Calculated properties

At the optB86b-vdW level, SrHSeBr (space group C2/m) shows a formation energy of -1.28 eV per atom.

At the PBEsol level, orthorhombic YRu2SiC (space group Cmcm) shows a formation energy of -0.65 eV per atom.

At the r2SCAN+rVV10 level, YbBrCl (space group Pnma) shows a formation energy of -2.44 eV per atom.

At the r2SCAN level, monoclinic GeRuTe (space group P2_1/c) shows a formation energy of -0.26 eV per atom.

At the r2SCAN level, orthorhombic HfO2 (hafnium oxide) (space group Pbcn) shows a formation energy of -3.77 eV per atom. When HfO2 (monoclinic, P21/c) is measured, the formation enthalpy is -3.9547 eV/atom (298 K).

According to PBE, monoclinic GaVMoO7 (gallium vanadium molybdenum oxide) (space group Pm) has a formation energy of -2.03 eV per atom.

According to r2SCAN, Hf4Ta5C5N4 (space group I4/mmm) has a formation energy of -1.20 eV per atom.

According to r2SCAN, tetragonal Cu2HgSiSe4 (space group I-42m) has a formation energy of -0.35 eV per atom.

According to LDA, TaSeS (space group P3m1) has a formation energy of -1.00 eV per atom.

At the PBE level, rhombohedral ordered Cd0.5Hg0.5S0.5Te0.5 (space group R3m) (remark: doubtful: it includes the strain energy of another functional's geometry) shows a formation energy of -0.26 eV per atom.

According to r2SCAN, monoclinic KIO3 (space group Cm) has a formation energy of -0.99 eV per atom. When KIO3 (P1) is measured, the formation enthalpy is -508.4 kJ/mol, or -1.054 eV/atom (298 K).

At the PBEsol level, hexagonal SnCu2Sb (tin copper antimonide) (space group P-6m2) shows a formation energy of -0.04 eV per atom.

At the r2SCAN level, tetragonal YScCu2Zn intermetallic (space group P4_2/mnm) shows a formation energy of -0.24 eV per atom.

According to r2SCAN, cubic ZnMoO4 (zinc molybdenum oxide) (space group F-43m) has a formation energy of -1.94 eV per atom. Experiment gives ZnMoO4 (P-1) a formation enthalpy of -1139.7 kJ/mol.

According to r2SCAN, orthorhombic SrCaZnBiAs (space group Cmc2_1) has a formation energy of -0.99 eV per atom.

At the r2SCAN level, hexagonal LiGaGe (lithium gallium germanide) (space group P6_3mc) shows a formation energy of -0.32 eV per atom.

At the r2SCAN level, hexagonal ThNi5 intermetallic (space group P6/mmm) shows a formation energy of -0.36 eV per atom. When it is measured, the formation enthalpy is -208.8 kJ/mol (high-temperature direct synthesis calorimetry).

According to r2SCAN+rVV10, monoclinic PdZrCl6 (palladium zirconium chloride) (space group C2/m) has a formation energy of -1.57 eV per atom.

At the r2SCAN+rVV10 level, LiYZnTe3 (space group Cmc21) shows a formation energy of -1.13 eV per atom.

At the r2SCAN level, Sc2TaSn2B4 (space group P-6m2) shows a formation energy of -0.69 eV per atom.

At the r2SCAN+U level, La2CoAlO6 (space group R-3) shows a formation energy of -3.13 eV per atom.

According to r2SCAN, monoclinic LaNiBi2 intermetallic (space group P2_1/m) has a formation energy of -0.63 eV per atom.

At the r2SCAN+D3(BJ) level, tetragonal ordered AlP0.5As0.5 (space group P-4m2) (remark: doubtful: it includes the strain energy of another functional's geometry) shows a formation energy of -0.66 eV per atom.

According to r2SCAN, hexagonal MgCrN2 (magnesium chromium nitride) (space group P6_3/mmc) has a formation energy of -0.82 eV per atom.

According to r2SCAN, tetragonal TbRhSi3 (terbium rhodium silicide) (space group I4mm) has a formation energy of -0.81 eV per atom.

At the revPBE level, trigonal Ag2CuRu intermetallic (space group P3m1) (remark: doubtful: it includes the strain energy of another functional's geometry) shows a formation energy of 0.35 eV per atom.

At the r2SCAN level, orthorhombic Li4Si2H (space group Cmmm) shows a formation energy of -0.31 eV per atom.

According to r2SCAN+rVV10+SOC, tetragonal Ag2InGe (silver indium germanide) (space group P4/mmm) has a formation energy of 0.14 eV per atom.

At the r2SCAN level, orthorhombic LaCu3SbS2 (space group Ama2) shows a formation energy of -0.73 eV per atom.

According to r2SCAN, Ba5AgSb3 (space group P63/mcm) has a formation energy of -1.11 eV per atom.

At the r2SCAN+rVV10 level, rock-salt ThC (space group Fm-3m) shows a formation energy of -0.43 eV per atom. Experimentally, it has a formation enthalpy of -126.4 kJ/mol, or -0.655 eV/atom (cubic, 298 K).

At the r2SCAN+D4 level, triclinic H4P3O2Cl7 (space group P1) shows a formation energy of -0.84 eV per atom.